First-principles data

Within r2SCAN with HSE06 band edges, O on P's site in skutterudite IrP3 (space group Im-3) (in the growth that favours it most) is found to have a formation energy with Fermi level in mid gap of 2.15 eV. Within r2SCAN+rVV10, CsErSe2 (space group R-3m) is found to have an electron mass (in the ab plane) of 0.41 m_e and an electron mass (along c) of 0.54 m_e. Ru on Ta's site in B-Ta2O5 (space group C2/c) (in the growth that favours it most) was studied in r2SCAN with HSE06 band edges (remark: further charges may be stable), where its formation energy with Fermi level at valence band top (charge +1) equals -0.25 eV, its formation energy with Fermi level at valence band top (charge 0) equals 1.10 eV, its formation energy with Fermi level at valence band top (charge -1) equals 3.71 eV, its formation energy with Fermi level at valence band top (charge -2) equals 6.89 eV and its formation energy with Fermi level at valence band top (charge -3) equals 10.62 eV. Within DFT-LDA, Y8As3Te4S (space group R-3m) is found to have a density of states within about 0.4 eV of the Fermi level of 0.383 states/eV per atom. Within r2SCAN+rVV10, amorphous Zn55Si30Ga15 oxide (remark: a learned potential made the glass) is found to have a harmonic heat capacity (100 K) of 0.245 J/(g K), a harmonic heat capacity (150 K) of 0.351 J/(g K), a harmonic heat capacity (200 K) of 0.435 J/(g K), a harmonic heat capacity (250 K) of 0.499 J/(g K), a harmonic heat capacity (300 K) of 0.550 J/(g K) and a harmonic heat capacity (400 K) of 0.620 J/(g K). CS2 (space group Cmce) was studied in HSE06+D3, where its calculated band gap equals 4.3 eV. Within HSE06 + SOC, holes in TaRuSb (space group F-43m) is found to have a Seebeck coefficient at 600 K (doping 1e+18 per cm³) of 694 μV/K, a Seebeck coefficient at 600 K (doping 1e+19 per cm³) of 496 μV/K, a Seebeck coefficient at 600 K (doping 1e+20 per cm³) of 303 μV/K and a Seebeck coefficient at 600 K (doping 1e+21 per cm³) of 139 μV/K. Within GAM, GaIrRhSc3 (space group I4/mmm) (cell parameters taken from Sc3IrRhSn) is found to have a density of states within about 0.4 eV of the Fermi level of 0.571 states/eV per atom. Within DFT (r2SCAN), Sc2RhGa3 (space group P63/mmc) is found to have a plasma frequency of 1.97 eV, a rms Fermi velocity of 3.11 ×10⁵ m/s, a resistivity times mean free path of 43.0 ×10⁻¹⁶ Ω m², a lowest plasma frequency of 1.56 eV, a highest plasma frequency of 2.61 eV and a resistivity times mean free path along best axis of 26.0 ×10⁻¹⁶ Ω m². Within r2SCAN+rVV10, K2PdBrCl3 (space group Amm2) (at 300 K) is found to have a frequency below which heat is carried (50%) of 32 cm-1 and a frequency below which heat is carried (90%) of 94 cm-1. A magnesium-on-gallium substitution (Mg_Ga) in AgAs2Ga3Se2 (space group P-4m2) (Wyckoff position 2f (0.5, 0.5, 0.26), growth conditions most favorable for the defect) was studied in r2SCAN with HSE06 band edges, where its formation energy with Fermi level at valence band top (charge 0) equals 1.22 eV and its formation energy with Fermi level at valence band top (charge -1) equals 1.27 eV. ZnGeO3 (space group Pnma) was studied in TASK, where its median energy of the optical transitions equals 11.95 eV. C2InSTa4 (space group P-6m2) was studied in DFT (r2SCAN), where its mean Bader basin volume (Ta) equals 13.3 Å³, its mean Bader basin volume (In) equals 22.9 Å³, its mean Bader basin volume (C) equals 11.3 Å³ and its mean Bader basin volume (S) equals 17.9 Å³. Within DFT (r2SCAN), Ir2ScZn (space group P4/mmm) is found to have a field gradient Vzz (Sc) of 0.32 ×10²¹ V/m², a field gradient's asymmetry (Sc) of 0.00, a quadrupole coupling size (Sc) of 1.72 MHz, a highest NQR line (Sc) of 0.369 MHz, a field gradient Vzz (Zn) of -0.42 ×10²¹ V/m² and a field gradient's asymmetry (Zn) of 0.00. Be on B's site in Sr2BN2F (space group Pnma) was studied in r2SCAN with HSE06 band edges, where its zero phonon line (electron capture at charge 0) equals 2.71 eV, its relaxation energy (electron capture at charge 0) equals 0.69 eV, its mean phonon energy (electron capture at charge 0) equals 55 meV, its lower bound on the Huang Rhys factor (electron capture at charge 0) equals 12.6, its classical barrier to nonradiative capture (electron capture at charge 0) equals 1.48 eV and its emission peak if radiative (electron capture at charge 0) equals 2.02 eV. The (001) surface of La2Si2Y (space group P4/mbm) (YSi2 termination above 2 La) was studied in DFT (r2SCAN), where its work function equals 3.4 eV. Within DFT (r2SCAN), indium sesquioxide (space group R-3) is found to have a volume of 13 Å³/atom. When In2O3 (R-3c) is measured, the volume is 12.61 Å³/atom (diffraction). CaNiSiO4·H2O (space group Cc) was studied in r2SCAN+U, where its magnetisation equals 0.22 T. Within r2SCAN with HSE06 band edges, a fluorine-on-oxygen substitution (F_O) in Li7O6Ta (space group R3) (9b (0.05, 0.68, 0.09)) is found to have a transition level above valence band (+1/0) of 5.22 eV and a transition level below conduction band (+1/0) of 0.88 eV. Within DFT (r2SCAN), Ag2SnSiS4 (space group Pmn21) is found to have a hole mass (along a) of 0.29 m_e, a hole mass (along b) of 0.92 m_e and a hole mass (along c) of 8.3 m_e. Within r2SCAN+U shifted to the HSE06 gap, CsFeO4 (space group Pnma) is found to have a refractive index at long wavelengths of 2.14, an electronic permittivity of 4.57, a refractive index at 589 nm of 1.28, a birefringence at long wavelengths of 0.035, a birefringence at 589 nm of 0.377 and an onset of direct absorption at 1 per μm of 1.77 eV. Within r2SCAN+rVV10, NO4Zr (space group P-1) is found to have a density of 3.90 g/cm³, an energy above competing phases of 51 meV/atom and a cohesive energy of 5.67 eV/atom. NiRu3P2 (space group Pmc21) was studied in DFT (r2SCAN), where its states at the Fermi level equals 0.77 per eV per atom. Zr4GaGe (space group P4/mcc) was studied in DFT (r2SCAN), where its elastic constant (C11) equals 198 GPa, its elastic constant (C12) equals 69.9 GPa, its elastic constant (C13) equals 78.4 GPa, its elastic constant (C33) equals 221 GPa, its elastic constant (C44) equals 98.9 GPa and its elastic constant (C66) equals 71.4 GPa. bismuth arsenide (space group R3m) was studied in r2SCAN+rVV10, where its interband ε2 (3 eV) equals 16 and its interband ε2 (5 eV) equals 3.8. CoCs2Cu3F10 (space group P-1) was studied in r2SCAN+U, where its calculated least direct gap equals 1.19 eV. Within r2SCAN+U, cerium(III) vanadium(III) oxide (space group P2_1/c) is found to have a bulk over shear modulus of 2.11, a longitudinal sound speed of 6.69 km/s, a transverse sound speed of 3.61 km/s, a mean sound speed of 4.03 km/s, a Debye temperature of 523 K and a minimum lattice thermal conductivity of 1.5 W/(m K). Within hybrid DFT (HSE06), Cs2O5Sb2 (space group P1) is found to have a calculated band gap of 4.7 eV. A (001) film of La2SnO (about 9 Å thick (on the ordered crystal's own axes), with Y for the outermost La) was studied in hybrid DFT (HSE06), where its calculated band gap equals 0.0 eV. Within r2SCAN+rVV10, a film of orthorhombic Pt2Ge3(001) on trigonal ZrSe2(0001) is found to have a shortest distance across of 2.50 Å and an interface dipole of -0.56 eV. InPd4SnY2 (space group P-3m1) was studied in DFT (r2SCAN), where its colour CIELAB (L*) equals 69, its colour CIELAB (a*) equals 18, its colour CIELAB (b*) equals 6 and its colour CIELAB (C*) equals 19. ZrPd2Bi (space group P4/mmm) was studied in DFT (r2SCAN), where its resistivity times mean free path along worst axis equals 28.3 ×10⁻¹⁶ Ω m².